Calculated properties

NTa [P63/mmc, No. 194] | PBEsol, harmonic | ratio of upper to lower edge frequency of the lowest phonon band gap (PBEsol, 1 if no gap): 1.81 | harmonic ZPVE at the GGA-PBEsol level: 68.7 meV per atom | phonon entropy at 298 K calculated with the PBEsol functional: 37.0 J/(mol K); vs experiment: NTa (phase not stated): standard entropy 41.8 J/(mol K) (single crystal, 298 K)
Sc2Se3 [Fddd, No. 70] | a learned potential, harmonic, at constant volume, on a structure that the potential relaxed and DFT didn't | MLIP harmonic CV(298 K): 117.0 J/(mol K)
Zr5Bi3Sb [P63/mcm] | PBEsol, quasi-harmonic to first order, at constant pressure, with the electrons' part, if any | Cp at 300 K (PBEsol): 225.9 J/(mol K)
NiSb2 [Pa-3, No. 205] | a learned potential, harmonic, on a structure that the potential relaxed and DFT didn't | upper-to-lower edge frequency ratio of the lowest phonon band gap (machine-learning potential, 1 if no gap): 1.06 | zero-point vibrational energy (ZPVE) from a machine-learning interatomic potential: 28.8 meV per atom | vibrational entropy at 298 K from a machine-learning potential: 105.6 J/(mol K)
LiRhSe2 [R3m, No. 160] | PBEsol, harmonic | ratio of upper to lower edge frequency of the lowest phonon band gap (PBEsol, 1 if no gap): 1.1 | harmonic ZPVE at the GGA-PBEsol level: 37.7 meV per atom | phonon entropy at 298 K calculated with the PBEsol functional: 116.0 J/(mol K) | harmonic lattice specific heat at 298 K computed with the PBEsol functional: 91.2 J/(mol K)
alpha-AlF3 [R-3c, No. 167] | PET-OMAD-S (machine-learned potential) | entropy at 298.15 K: 70.12 J/(mol K); vs experiment: standard entropy 66.4 J/(mol K) (hexagonal, 298 K)
B2Rh3Tm [P6/mmm, No. 191] | r2SCAN, harmonic | upper bound over lower bound of the lowest forbidden phonon frequency range (DFT-r2SCAN, 1 if there is none): 1 | E_ZPE (r2SCAN): 45.1 meV per atom | r2SCAN phonon entropy Sph(298 K): 177.0 J/(mol K)
CdGeN2 [R3m, No. 160] | PET-OMAD-S (machine-learned potential) | lowest zone-center optical phonon frequency (negative if imaginary): 80.94 cm^-1 | mean coefficient of linear thermal expansion at T = 300 K: 6.107 ppm/°C | linear thermal expansivity normal to the c-axis at 300 K: 10.39 ppm/°C | linear expansion coefficient α∥c at 300 K: -2.461 ppm/°C | Gruneisen gamma at 300 K: 0.939 | isobaric heat capacity Cp at T = 300 K: 77.88 J/(mol K)
B1 ClNa | GGA-PBE | mean coefficient of linear thermal expansion at T = 300 K: 41.02 ppm/°C | Gruneisen gamma at 300 K: 1.701 | isobaric heat capacity Cp at T = 300 K: 51.04 J/(mol K) | entropy at 298.15 K: 74.14 J/(mol K); vs experiment: linear thermal expansion coefficient 40.4 10⁻⁶/K (rock salt, 313 K), Grüneisen parameter 1.63 (298 K, from measured expansion, compressibility, heat capacity), heat capacity 49.8 J/(mol K) (rock salt, 273 K), standard entropy 72.38 J/(mol K) (298 K)
CuAu-ordered In0.5Ga0.5P [P-4m2, No. 115] | GGA-PBEsol | lowest zone-center optical phonon frequency (negative if imaginary): 78.23 cm^-1 | mean coefficient of linear thermal expansion at T = 300 K: 4.743 ppm/°C | Gruneisen gamma at 300 K: 0.648 | isobaric heat capacity Cp at T = 300 K: 44.68 J/(mol K) | entropy at 298.15 K: 59.02 J/(mol K)
MgNbN2 [R-3m] | PET-OMAD, harmonic (on a structure that the potential relaxed and DFT didn't) | upper-to-lower edge frequency ratio of the lowest phonon band gap (machine-learning potential, 1 if no gap): 1.09 | zero-point vibrational energy (ZPVE) from a machine-learning interatomic potential: 68.8 meV per atom | vibrational entropy at 298 K from a machine-learning potential: 68.4 J/(mol K) | MLIP harmonic CV(298 K): 75.6 J/(mol K)
wurtzite AsB [P63mc, No. 186] | GGA-PBE | entropy at 298.15 K: 32.14 J/(mol K); vs experiment: AsB (F-43m): standard entropy 31.5 J/(mol K) (298 K)
Ca2Na13P3U2 [R-3m, No. 166] | PET-OMat, quasi-harmonic to first order, at constant pressure, on a structure that the potential relaxed and DFT didn't | MLIP-predicted specific heat at constant pressure at 300 K: 502 J/(mol K)
beta-BMn, double counting: fixed, kelvin: 600 | PBEsol+DMFT at 600 K with a fixed double counting, paramagnetic | gap in the paramagnetic DMFT spectral function: 0.0 eV | DMFT mass enhancement: 3.2 | electronic specific heat coefficient γ per formula unit from dynamical mean-field theory: 21.6 mJ/(mol K²) | largest long-time local moment (z component, paramagnetic DMFT): 1.3 μ_B | max. local √⟨m_z²⟩ (DMFT): 2.28 μ_B; vs experiment: BMn (Pnma): band gap 0 eV (a metal, no gap), Sommerfeld coefficient 5.48 mJ/(mol K²)
CaRhH3 [Pm-3m] | r2SCAN, harmonic | upper bound over lower bound of the lowest forbidden phonon frequency range (DFT-r2SCAN, 1 if there is none): 2.51 | E_ZPE (r2SCAN): 117.1 meV per atom | r2SCAN phonon entropy Sph(298 K): 72.5 J/(mol K)
HK2NbO4 [Cm, No. 8] | a learned potential, harmonic, on a structure that the potential relaxed and DFT didn't | upper-to-lower edge frequency ratio of the lowest phonon band gap (machine-learning potential, 1 if no gap): 1.06 | zero-point vibrational energy (ZPVE) from a machine-learning interatomic potential: 87.9 meV per atom | vibrational entropy at 298 K from a machine-learning potential: 168.0 J/(mol K)
CsRbH2 [P4/mmm] | GGA-PBEsol (remark: doubtful) | mean coefficient of linear thermal expansion at T = 300 K: 39.50 ppm/°C | Gruneisen gamma at 300 K: 1.143 | isobaric heat capacity Cp at T = 300 K: 83.36 J/(mol K) | entropy at 298.15 K: 138.12 J/(mol K)
ordered Ba0.25Sr0.75S [Pm-3m, No. 221] | GGA-PBEsol | average ε∞: 4.897 | mean coefficient of linear thermal expansion at T = 300 K: 13.55 ppm/°C | Gruneisen gamma at 300 K: 1.480 | isobaric heat capacity Cp at T = 300 K: 48.42 J/(mol K) | entropy at 298.15 K: 71.68 J/(mol K) | directionally averaged long-wavelength refractive index: 2.213
GaNaO2 [I-42d, No. 122] | r2SCAN, harmonic, at constant volume | harmonic phonon specific heat Cph at 298 K using the r2SCAN functional: 78.0 J/(mol K)
Na2LiBeF5 [P4/nmm], element: Li | a learned potential, harmonic, at constant volume, on a structure that the potential relaxed and DFT didn't | MLIP harmonic CV(298 K): 178.2 J/(mol K)
alpha-GaLiO2 [R-3m, No. 166] | PET-OMAD-S (machine-learned potential) | entropy at 298.15 K: 67.64 J/(mol K)
alpha-AsRh2 | r2SCAN, harmonic, at constant volume | harmonic phonon specific heat Cph at 298 K using the r2SCAN functional: 69.6 J/(mol K)
C15 LaRh2 [Fd-3m] | PBEsol with the coupling to phonons | Sommerfeld constant γ: 3.95 mJ/(mol K²); vs experiment: Sommerfeld coefficient 6.39 mJ/(mol K²)
PSY2 [P4/mmm, No. 123] | PET-OMAD-S (machine-learned potential) | mean coefficient of linear thermal expansion at T = 300 K: 7.979 ppm/°C | Gruneisen gamma at 300 K: 1.262 | isobaric heat capacity Cp at T = 300 K: 92.00 J/(mol K) | entropy at 298.15 K: 112.88 J/(mol K)
In2N3Sc [P-3m1, No. 164] | PET-OMAD-S (machine-learned potential) | lowest zone-center optical phonon frequency (negative if imaginary): 109.3 cm^-1 | mean coefficient of linear thermal expansion at T = 300 K: 10.70 ppm/°C | linear thermal expansivity normal to the c-axis at 300 K: 11.12 ppm/°C | linear expansion coefficient α∥c at 300 K: 9.869 ppm/°C | Gruneisen gamma at 300 K: 2.005 | isobaric heat capacity Cp at T = 300 K: 126.30 J/(mol K)
CuO3Sm [R-3c, No. 167] | PBEsol, harmonic, at constant volume | harmonic lattice specific heat at 298 K computed with the PBEsol functional: 102.0 J/(mol K)
delafossite AgGaO2 [R-3m, No. 166] | r2SCAN, harmonic | r2SCAN phonon entropy Sph(298 K): 88.0 J/(mol K) | ω_min at cell-doubling q-points (r2SCAN, negative if imaginary): 33 cm^-1 | maximum Γ-point phonon frequency ω_max (r²SCAN, no non-analytic term correction): 670 cm^-1 | ⟨ωph⟩ (r2SCAN): 325 cm^-1 | E_ZPE (r2SCAN): 60.4 meV per atom | r²SCAN minimum phonon frequency (negative if imaginary, otherwise set to 0): 0 cm^-1; vs experiment: highest zone-centre phonon 674 cm⁻¹ (3-layer polytype, powder, Raman)
O12SiTa4 [I-4, No. 82] | PET-OMAD, quasi-harmonic to first order, at constant pressure (on a structure that the potential relaxed and DFT didn't) | MLIP-predicted specific heat at constant pressure at 300 K: 309 J/(mol K)
LaNaS2 [P-3m1, No. 164] | PBEsol, harmonic | ratio of upper to lower edge frequency of the lowest phonon band gap (PBEsol, 1 if no gap): 1 | harmonic ZPVE at the GGA-PBEsol level: 29.6 meV per atom | phonon entropy at 298 K calculated with the PBEsol functional: 138.0 J/(mol K)
PdCdF6 [R-3] | GGA-PBEsol | lowest zone-center optical phonon frequency (negative if imaginary): 115.4 cm^-1 | Gruneisen gamma at 300 K: 0.545 | isobaric heat capacity Cp at T = 300 K: 167.36 J/(mol K) | entropy at 298.15 K: 208.24 J/(mol K)
Ag2BaSiTe4 [I222], temperature: 300 | PET-OMAD, anharmonic (SCPH), at 300 K (on a structure that the potential relaxed and DFT didn't) | volume at 300 K from SCPH with a machine-learned potential: 31.11 A^3/atom | vibrational entropy at 300 K from SCPH with a machine-learning potential: 382.4 J/(mol K)
KPb2SbTe4 [C2/m, No. 12] | a learned potential, harmonic, on a structure that the potential relaxed and DFT didn't | upper-to-lower edge frequency ratio of the lowest phonon band gap (machine-learning potential, 1 if no gap): 1 | zero-point vibrational energy (ZPVE) from a machine-learning interatomic potential: 15.1 meV per atom | vibrational entropy at 298 K from a machine-learning potential: 412.8 J/(mol K)